Simulation summary

crystal	space group	theory	result	observed
cubic AuHfIn	#216	PBEsol	lowest optical phonon at the zone centre (negative if imaginary) 139.1 cm⁻¹; mean linear thermal expansion coefficient at 300 K 8.141 10⁻⁶/K; mean Grüneisen parameter at 300 K 1.684; heat capacity at constant pressure at 300 K 73.32 J/(mol K); entropy at 298.15 K 118.71 J/(mol K)	-
cubic CsCdCl3	Pm-3m	r²SCAN	lowest optical phonon at the zone centre (negative if imaginary) 53.32 cm⁻¹; mean linear thermal expansion coefficient at 300 K 20.92 10⁻⁶/K; mean Grüneisen parameter at 300 K 1.648; heat capacity at constant pressure at 300 K 124.65 J/(mol K); entropy at 298.15 K 225.70 J/(mol K)	-
tetragonal AlPt₂W	#123	PBEsol	lowest optical phonon at the zone centre (negative if imaginary) 80.79 cm⁻¹; mean linear thermal expansion coefficient at 300 K 10.02 10⁻⁶/K; mean Grüneisen parameter at 300 K 2.864; heat capacity at constant pressure at 300 K 98.40 J/(mol K); entropy at 298.15 K 145.56 J/(mol K)	-
Sc2AlN3	P21/m	PET-OMAD-S (machine-learned potential)	lowest optical phonon at the zone centre (negative if imaginary) 173.9 cm⁻¹; mean linear thermal expansion coefficient at 300 K 8.453 10⁻⁶/K; mean Grüneisen parameter at 300 K 1.832; heat capacity at constant pressure at 300 K 111.42 J/(mol K); entropy at 298.15 K 87.00 J/(mol K)	-
hexagonal ClRb	#194	PBEsol	lowest optical phonon at the zone centre (negative if imaginary) 64.12 cm⁻¹; mean linear thermal expansion coefficient at 300 K 39.09 10⁻⁶/K; thermal expansion coefficient across the c axis at 300 K 39.00 10⁻⁶/K; thermal expansion coefficient along the c axis at 300 K 39.26 10⁻⁶/K; mean Grüneisen parameter at 300 K 1.625; heat capacity at constant pressure at 300 K 51.78 J/(mol K)	ClRb (Fm-3m): linear thermal expansion coefficient = 35.9 10⁻⁶/K (298 K), linear thermal expansion coefficient = 36 10⁻⁶/K (300 K), heat capacity = 50.6 J/(mol K) (283 K); ClRb (NaCl type, Fm-3m): linear thermal expansion coefficient = 36 10⁻⁶/K; ClRb (rock salt, Fm-3m): Grüneisen parameter = 1.549 (300 K)
MgBe2Se3	Cc	PBEsol	lowest optical phonon at the zone centre (negative if imaginary) 73.87 cm⁻¹; mean electronic relative permittivity 5.742; mean linear thermal expansion coefficient at 300 K 6.534 10⁻⁶/K; mean Grüneisen parameter at 300 K 0.730; heat capacity at constant pressure at 300 K 126.90 J/(mol K); entropy at 298.15 K 153.90 J/(mol K)	-
orthorhombic AgSTl	#62	r²SCAN	lowest optical phonon at the zone centre (negative if imaginary) 24.75 cm⁻¹; mean linear thermal expansion coefficient at 300 K 19.86 10⁻⁶/K; mean Grüneisen parameter at 300 K 1.084; heat capacity at constant pressure at 300 K 73.92 J/(mol K); entropy at 298.15 K 154.32 J/(mol K)	standard entropy = 136.7 J/(mol K) (298 K, EMF)
full-Heusler AuBa₂Sb	-	r²SCAN	lowest optical phonon at the zone centre (negative if imaginary) 40.19 cm⁻¹; mean linear thermal expansion coefficient at 300 K 20.32 10⁻⁶/K; mean Grüneisen parameter at 300 K 1.817; heat capacity at constant pressure at 300 K 102.08 J/(mol K); entropy at 298.15 K 223.44 J/(mol K)	-
orthorhombic O₈PbSi₂Sn	#65	r²SCAN	lowest optical phonon at the zone centre (negative if imaginary) 89.70 cm⁻¹; mean linear thermal expansion coefficient at 300 K 5.017 10⁻⁶/K; mean Grüneisen parameter at 300 K 1.276; heat capacity at constant pressure at 300 K 208.6 J/(mol K); entropy at 298.15 K 180.2 J/(mol K)	-
Hf2ZrTiN4	Cmmm	PBEsol	lowest optical phonon at the zone centre (negative if imaginary) 123.9 cm⁻¹; mean linear thermal expansion coefficient at 300 K 6.371 10⁻⁶/K; mean Grüneisen parameter at 300 K 1.825; heat capacity at constant pressure at 300 K 158.48 J/(mol K); entropy at 298.15 K 157.20 J/(mol K)	-
orthorhombic AuK₂Sb	#63	PBEsol	lowest optical phonon at the zone centre (negative if imaginary) 31.95 cm⁻¹; mean linear thermal expansion coefficient at 300 K 33.67 10⁻⁶/K; mean Grüneisen parameter at 300 K 1.443; heat capacity at constant pressure at 300 K 102.20 J/(mol K); entropy at 298.15 K 199.56 J/(mol K)	-
hexagonal BRh	#194	r²SCAN	lowest optical phonon at the zone centre (negative if imaginary) 211.5 cm⁻¹; mean linear thermal expansion coefficient at 300 K 7.633 10⁻⁶/K; mean Grüneisen parameter at 300 K 2.041; heat capacity at constant pressure at 300 K 40.34 J/(mol K); entropy at 298.15 K 39.86 J/(mol K)	-
Sr2NF	R-3m	PET-OMAD-S (machine-learned potential)	lowest optical phonon at the zone centre (negative if imaginary) 105.1 cm⁻¹; mean linear thermal expansion coefficient at 300 K 30.77 10⁻⁶/K; thermal expansion coefficient across the c axis at 300 K 24.95 10⁻⁶/K; thermal expansion coefficient along the c axis at 300 K 42.42 10⁻⁶/K; mean Grüneisen parameter at 300 K 2.410; heat capacity at constant pressure at 300 K 97.64 J/(mol K)	-
W2IrNi	P4/mmm	PET-OMAD-S (machine-learned potential)	lowest optical phonon at the zone centre (negative if imaginary) 112.0 cm⁻¹; mean linear thermal expansion coefficient at 300 K 7.059 10⁻⁶/K; mean Grüneisen parameter at 300 K 2.187; heat capacity at constant pressure at 300 K 96.80 J/(mol K); entropy at 298.15 K 140.56 J/(mol K)	-
HfSn2GeO8	C2/m	r²SCAN	lowest optical phonon at the zone centre (negative if imaginary) 95.29 cm⁻¹; mean linear thermal expansion coefficient at 300 K 3.425 10⁻⁶/K; mean Grüneisen parameter at 300 K 0.840; heat capacity at constant pressure at 300 K 220.6 J/(mol K); entropy at 298.15 K 205.9 J/(mol K)	-
NiAs2	C2/c	r²SCAN	lowest optical phonon at the zone centre (negative if imaginary) 89.39 cm⁻¹; mean linear thermal expansion coefficient at 300 K 3.762 10⁻⁶/K; mean Grüneisen parameter at 300 K 0.362; heat capacity at constant pressure at 300 K 68.88 J/(mol K); entropy at 298.15 K 90.57 J/(mol K)	-